GW (G0W0 from HSE06) predicts that Cu₂Sc₂Ba₃O₅S₂ (space group I4/mmm) (uniaxial strain ∥ [001]: -2.25%) has a calculated Eg of 3.27 eV. Experiment gives unstrained Cu2Sc2Ba3O5S2 (I4/mmm) a band gap of 3.27 eV (powder, diffuse reflectance). HISS+SOC predicts that Mo₂NbSe₂Te₄ (space group P3m1) has a calculated Eg of 0.00 eV. B3PW91 predicts that Lu₂MgGeO₆ (space group R3) (keeping the MgIn₂GeO₆ lattice) has a calculated Eg of 6.33 eV. r2SCAN gives ScO (space group P6₃/mmc) a calculated Eg of 0.00 eV. r²SCAN+SOC gives Ga₅AuTi₆ (space group Immm) a calculated Eg of 0.00 eV. HSE06 gives Ca2VF8 (space group C2/m) a calculated Eg of 3.66 eV. r²SCAN+D3(BJ)-ATM predicts that SnAlPd₂ (space group P2₁/c) (uniaxial strain ∥ [001]: -2.4%) has a calculated Eg of 0.00 eV. r²SCAN+rVV10 predicts that WSF₄ (space group Pca2₁) has a calculated Eg of 3.28 eV. HSE06 gives Rb2BeTiSe4 (space group Fddd) a calculated Eg of 2.60 eV. HSE06 predicts that InS (space group I4/mmm) (1 GPa) has a calculated Eg of 0.68 eV. In the lab, InS (Pnnm) at ambient pressure shows a band gap of 1.9 eV (single crystal, 300 K, optical measurements). HSE06 predicts that K3PaCl7 (space group Cm) has a calculated Eg of 3.27 eV. r²SCAN+rVV10 gives ZnTiSc₂N (space group P4/mmm) (uniaxial strain ∥ [001]: -3%) a calculated Eg of 0.00 eV. HSE06 gives GaTlK₂Br₄ (space group P2/m) a calculated Eg of 3.90 eV. HISS gives Bi₅Al₃Ga₂ (space group I-4m2) (keeping the Ga₂Al₃Sb₅ lattice) a calculated Eg of 0.66 eV. r²SCAN-L gives CdI2-type SiS₂ (+1.2% [11-20]/[0001] shear strain) a calculated Eg of 1.62 eV. r2SCAN gives Pt₂PdFe (space group P4/mmm) (uniaxial strain ∥ [110]: +0.75%) a calculated Eg of 0.00 eV. HSE06 gives GaY₄Te₃ (space group P2/c) a calculated Eg of 0.00 eV. HSE06 predicts that BiCdSrF (space group P4/nmm) (uniaxial strain ∥ [110]: +1%) has a calculated Eg of 0.88 eV. DD-RSH-CAM gives AlIn₅P₄As₂ (space group P3m1) (+2.4% biaxial strain in (0001), no Poisson relaxation) a calculated Eg of 1.02 eV. HSE06 predicts that InAuRh₂ (space group P4/mmm) has a calculated Eg of 0.00 eV. HSE06 predicts that SnNb₂Ca₂Ge (space group Cmcm) (uniaxial strain ∥ [010]: +0.5%) has a calculated Eg of 0.00 eV. HISS gives the (100) facet of PdBaSi₃ (space group I4mm) (8.7 Å thick film) a calculated Eg of 0.00 eV. evGW0@PBEsol predicts that ZnTe has a calculated Eg of 2.33 eV. As measured, it has a band gap of 2.28 eV (zincblende, 300 K). PBEsol+SOC predicts that Ni₂FeTe₄ (space group C2/m) (+3% biaxial strain in (001), no Poisson relaxation) has a calculated Eg of 0.00 eV.